First-principles data

[r2SCAN] majindeite (Mg2Mo3O8): formation energy = -2.43 eV/atom
[HSE06] BaSr2Au3Zn6Ga3 (space group Fmm2) (remark: doubtful: it includes the strain energy of another functional's geometry): formation energy = -0.42 eV/atom
[MS0] TiNi (space group R-3m): formation energy = -0.10 eV/atom; vs observed: TiNi (phase not stated): formation enthalpy = -67.8 kJ/mol (298 K)
[BLYP] sulvanite copper niobium selenide: formation energy = -0.58 eV/atom
[r2SCAN] ScW2N5 (space group P-3): formation energy = -0.81 eV/atom
[r2SCAN+U] CuMn2(AsO4)2 (space group P-1): formation energy = -1.62 eV/atom
[r2SCAN] BaNiAlSi2 (space group P42/mmc): formation energy = -0.36 eV/atom
[r2SCAN] Ti2NbSb (space group P4/mmm): formation energy = -0.40 eV/atom
[r2SCAN] Zr5Pb3 (space group P63/mcm): formation energy = -0.38 eV/atom; vs observed: formation enthalpy = -404 kJ/mol, or -0.524 eV per atom (by direct synthesis calorimetry)
[r2SCAN] ZrTa2Pd9 (space group I4/mmm): formation energy = -0.59 eV/atom
[r2SCAN] NaBiF4 (sodium bismuth fluoride) (space group P4/mmm): formation energy = -2.75 eV/atom
[r2SCAN] YRuGeSi (space group P21/m): formation energy = -0.88 eV/atom